First-principles data

| formula | symmetry | theory | result | experiment |
|---|---|---|---|---|
| LaCu7O12 | Im-3 | r2SCAN and PBEsol+U | frequency of the most intense IR-active phonon 534 1/cm; IR intensity of the most intense mode 10854 km/mol; IR intensity summed over all modes 13681 km/mol; highest polar longitudinal optical phonon frequency 609 1/cm | - |
| Y3N2 | R-3m | r²SCAN | density of electronic states g(E) within roughly 0.2 eV on either side of the Fermi level 0.581 states/eV per atom | - |
| V4MoS8 | P63/mmc | r²SCAN | logarithmic derivative of the magnetic moment with respect to volume 8.09; bulk modulus (K) 77.1 GPa | - |
| PdAlO2 | P63/mmc | SevenNet-l3i5 (machine-learned potential) | c44 32.85 GPa; ν_VRH 0.299; polycrystalline longitudinal sound velocity 6.026 km s⁻¹; polycrystalline transverse sound velocity 3.226 km s⁻¹; Debye characteristic temperature from elastic data 485.4 K | - |
| Zn2In | P63/mmc | r²SCAN | electronic DOS at the Fermi energy 0.32 per eV per atom | - |
| AlGaAs2 (001) [P-4m2] [zincblende (100)]/InGaN2 (100) [Pmc21] [wurtzite (11-20)] | - | r2SCAN+rVV10 | shortest interatomic distance across the interface 1.90 Å | - |
| Ag2W2O7 | P-1 | r2SCAN+rVV10 | V/N 13 Å³ per atom | volume 13.88 Å³/atom (diffraction) |
| Pnma NiGe(011) on I4/mmm BaO2(110) | - | r2SCAN+rVV10 | shortest interatomic distance across the interface 1.71 Å; interface dipole 1.87 eV | - |
| Cs5PmO4 | Pmmn | r2SCAN+rVV10 shifted to the HSE06 gap | long-wavelength refractive index 1.83; high-frequency dielectric constant 3.34; 589 nm refractive index 1.88; zero-frequency electronic birefringence Δn(0) 0.032; double refraction for 589 nm light 0.041; Abbe coefficient 23 | - |
| MgMnSnF6 | P312 | HSE06 | theoretical smallest direct gap 5.07 eV; theoretical Eg^SOC 4.47 eV | - |
| MgZn7O8 | Cm | HSE06 | E_form -1.7 eV atom⁻¹ | - |
| CdHg2Zn2S5 | R3m | HSE06 | V/N 23 Å³ per atom | - |